DFT results

Within r²SCAN+rVV10 shifted to the HSE06 gap, Na$_8$Sb$_2$Po [Immm] is found to have a refractive index along the a axis at 589 nm of 3.20, an index of refraction for b-polarized light (589 nm) of 3.25 and a refractive index at 589 nm for light polarized along c of 3.18. Sr$_2$CaMoO$_6$ [P2$_1$/c] was studied in r2SCAN, where its single-crystal elastic constant C46 equals 6.7 GPa. Within r²SCAN+rVV10, Pmmm KAuO2(011) on I-42d CuBS2(110) is found to have a W$_{sep}$ of 0.465 J/m², a shortest interatomic distance across the interface of 1.46 Å and a potential step due to the interface dipole of -1.60 eV. V$_{Se}$ in CsAs$_2$Se$_3$ [Pnma] (Wyckoff position 8d at (0.12, 0.51, 0.34)) was studied in DD-RSH-CAM (remark: further charges may be stable), where its ε(+/2+) − E$_v$ equals 0.82 eV, its E$_c$ − ε(+/2+) equals 1.53 eV, its ε(0/+) − E$_v$ equals 1.15 eV, its E$_c$ − ε(0/+) equals 1.20 eV, its ε(2−/0) − E$_v$ equals 2.00 eV and its E$_c$ − ε(2−/0) equals 0.36 eV. Experimentally, AlAs (F-43m) has a volume of 22.67 Å³/atom (diffraction). AlAs was studied in r²SCAN+D4, where its volume equals 22.7 A^3/atom. Within HSE06 + SOC, YNiBC [P4/nmm] is found to have an intrinsic carrier density at 300 K of 2.4e+21 per cm³, an intrinsic carrier density at 600 K of 2.4e+21 per cm³ and an intrinsic carrier density at 900 K of 2.4e+21 per cm³. Within r²SCAN+rVV10, a chemically disordered alloy of SnSeTe (Te content 10%) [Pnma] is found to have an energy of mixing of 4.9 meV atom⁻¹, a symmetric Margules parameter W of 0.108 eV per shared site, a crystal density of 6.06 g/cc and a volume in excess of the Vegard's law prediction of 0.3 %. Dy$_6$FeSb$_2$ [P$\bar{6}$2m] was studied in r²SCAN+rVV10, where its percentage change in lattice constant a for a volume change of 1% equals 0.28 and its Δc/c$_0$ in percent at a ΔV/V$_0$ of 1% equals 0.43. Within r²SCAN with HSE06 band edges, La$_{Sr}$ in Li$_4$SrP$_2$ [R$\bar{3}$m] (growth conditions most conducive to defect formation) is found to have a charge-state +1 formation energy (E$_F$ at the VB maximum) of -1.17 eV and a charge-state 0 formation energy (E$_F$ at the VB maximum) of 0.46 eV. HfZrZn$_{17}$ [R3m] was studied in r2SCAN, where its free-carrier plasma frequency equals 3.90 eV, its v$_F$,rms equals 6.38 ×10⁵ m/s, its ρλ equals 22.2 ×10⁻¹⁶ Ω m², its minimum unscreened plasma frequency equals 3.67 eV, its largest principal value of ω$_p$ equals 4.33 eV and its figure of merit ρλ along the optimal transport axis equals 19.3 ×10⁻¹⁶ Ω m². Within SevenNet-l3i5+D3(BJ) (machine-learned potential), AlGaTe$_2$ [Cm] is found to have a volume of 30.6 A^3/atom. Within r2SCAN, ScAl$_3$O$_6$ [P2$_1$/c] is found to have a crystal density of 3.59 g/cc, a formation energy with respect to competing phases of 58 meV atom⁻¹ and an E$_{coh}$ per atom of 6.57 eV per atom. AgCu2AsS4 [I-42m] was studied in r2SCAN, where its single-crystal elastic constant C11 equals 97.5 GPa, its single-crystal elastic constant C12 equals 66.2 GPa, its single-crystal elastic constant C13 equals 62.9 GPa, its single-crystal elastic constant C33 equals 89.1 GPa, its single-crystal elastic constant C44 equals 31.3 GPa and its single-crystal elastic constant C66 equals 41.2 GPa. RbNa$_2$LaI$_6$ [R3] was studied in WC, where its volume equals 42.8 A^3/atom. Cr2TiO5 [Cmcm] (at 300 K) was studied in r²SCAN+U, where its median phonon MFP for thermal transport equals 120 nm, its median group velocity of heat-carrying phonons equals 4.3 km/s and its median relaxation time τ of the heat carriers equals 23 ps. La6In2SnGe [F222] was studied in SevenNet-0 (machine-learned potential), where its E$_f$ equals -0.58 eV per atom. Experimentally, bulk Sc3Rh (phase not stated) has a band gap of 0 eV (a metal, no gap). a Sc$_3$Rh(010) slab [Pnma] (12.6 Å thick layer) was studied in optPBE-vdW, where its calculated band gap equals 0.00 eV. Within r²SCAN+rVV10 with HSE06 band edges, Os(0001) on top of BN(0001) (layered boron nitride structure) is found to have an n-type barrier height of 3.63 eV. Sc$_4$Zn$_3$Sn [R$\bar{3}$m] was studied in r2SCAN, where its interband ε$_2$ at 3 eV equals 14 and its interband ε$_2$ at 5 eV equals 8.2. Ca$_5$Pd [Pnma] was studied in r2SCAN, where its Ca 3d contribution to N(E$_F$) in states per eV per Ca atom equals 0.56 and its Pd 4d contribution to N(E$_F$) in states per eV per Pd atom equals 0.071. Within r2SCAN, FeRhIr$_2$ [C2/m] is found to have an E$_f$ of -0.11 eV per atom. Within r²SCAN+rVV10, NaTl$_2$PSe$_4$ [I$\bar{4}$2m] is found to have a valence-band hole effective mass within the ab plane of 0.52 m₀ and a hole effective mass along c of 4.0 m₀. Within r2SCAN, CuFe$_2$InSe$_4$ [I$\bar{4}$2m] (for T = 300 K) is found to have a frequency at which the normalised accumulated lattice thermal conductivity reaches 50% of 33 1/cm and a frequency at which the normalised accumulated lattice thermal conductivity reaches 90% of 78 1/cm. Within r²SCAN+U+rVV10, CsYFeCl$_6$ [C2] is found to have a saturation magnetisation μ_0M_s of 0.16 T.